First-principles data

r2SCAN meta-GGA run on V2Si (I4/mcm) finished: energy of formation = -0.47 eV per atom
rev-vdW-DF2 run on Ni3Sn4 (C2/m) finished: energy of formation = -0.24 eV per atom [measured: formation enthalpy = -177.3 kJ/mol]
DFT (PBEsol) run on FrCs3Pt2H4 (Amm2) finished: energy of formation = -0.29 eV per atom
r2SCAN+U+rVV10 run on Ti2SnO4 (C2/m) finished: energy of formation = -2.63 eV per atom
DFT (PBEsol) run on Lu3Co2Zn (P4/mmm) finished: energy of formation = -0.27 eV per atom
r2SCAN+rVV10 run on LiYTeSe (R3m) finished: energy of formation = -1.73 eV per atom
r2SCAN+rVV10 run on Cd2Hg5Te7 (R3m) (remark: doubtful: it includes the strain energy of another functional's geometry) finished: energy of formation = -0.25 eV per atom
r2SCAN+rVV10 run on CaNbRh (P4/nmm) finished: energy of formation = -0.30 eV per atom